First-principles data

YbFe4Ge2 (P42/mnm) was studied in r2SCAN, where its volume equals 15.2 Å³ per atom. As measured, it has a volume of 14.47 Å³/atom (diffraction). Within SevenNet-l3i5 (machine-learned potential), CuCo4Ni3 (C2/m) is found to have a volume of 10.9 Å³ per atom. Within r²SCAN+rVV10, Er2MgSe4 (Fd-3m) is found to have a volume of 27.1 Å³ per atom. orthorhombic Co2HfZnZr (No. 44) was studied in OFR2, where its volume equals 15.1 Å³ per atom. Mg6CuZn (I4/mmm) was studied in LAK, where its volume equals 19.5 Å³ per atom. tetragonal Au2InTm2 (No. 127) was studied in r2SCAN, where its volume equals 22.4 Å³ per atom. tetragonal Hf2N2Rh (No. 139) was studied in r2SCAN, where its volume equals 12.3 Å³ per atom. SrCaMg2Zn2Ge4 (C222) (-1% uniaxial strain along [001]) was studied in r2SCAN, where its volume equals 21.0 Å³ per atom. Within MS2, A15 PtTa3 is found to have a volume of 16.9 Å³ per atom. Within r²SCAN+SOC, orthorhombic B4InTi3 (No. 47) is found to have a volume of 11.0 Å³ per atom. tetragonal Si4Ta3Te4Zr (No. 107) (+1.2% isotropic strain within the (001) plane) was studied in rVV10, where its volume equals 22.4 Å³ per atom. orthorhombic C14H16O2Pd (No. 20) was studied in r²SCAN+rVV10, where its volume equals 8.6 Å³ per atom. Within r²SCAN+U, La2CuIrO6 (P21/m) is found to have a volume of 12.5 Å³ per atom. orthorhombic O4PdPtRb2 (No. 38) (+2.4% isotropic strain within the (100) plane) was studied in PBEsol, where its volume equals 22.3 Å³ per atom. Within r2SCAN, trigonal Ag3Cd2In13Ni6 (No. 156) is found to have a volume of 19.6 Å³ per atom. tetragonal CGe2 (No. 119) was studied in PBEsol, where its volume equals 15.0 Å³ per atom. monoclinic B4CuHo2O10 (No. 14) was studied in r2SCAN, where its volume equals 9.0 Å³ per atom. As measured, it has a volume of 9.08 Å³/atom (diffraction). CuAl2S4 (Fd-3m) was studied in r2SCAN, where its volume equals 17.3 Å³ per atom. orthorhombic Cr4MnW (No. 51) was studied in PBEsol, where its volume equals 12.2 Å³ per atom. Within r²SCAN+U, monoclinic CrF2 (No. 14) is found to have a volume of 13.1 Å³ per atom. Experimentally, it has a volume of 12.96 Å³/atom (diffraction). Within r2SCAN, La3Mg2Sn4 (C2/m) is found to have a volume of 28.9 Å³ per atom. Li2ScSbO (P4/mmm) was studied in r2SCAN, where its volume equals 14.9 Å³ per atom. tetragonal NiTa (No. 129) (+0.75% isotropic strain within the (001) plane) was studied in mBEEF, where its volume equals 14.0 Å³ per atom. Within PBEsol, Pb4SnS3Se2 (Imm2) (-2% biaxial strain in the (100) plane) is found to have a volume of 25.7 Å³ per atom.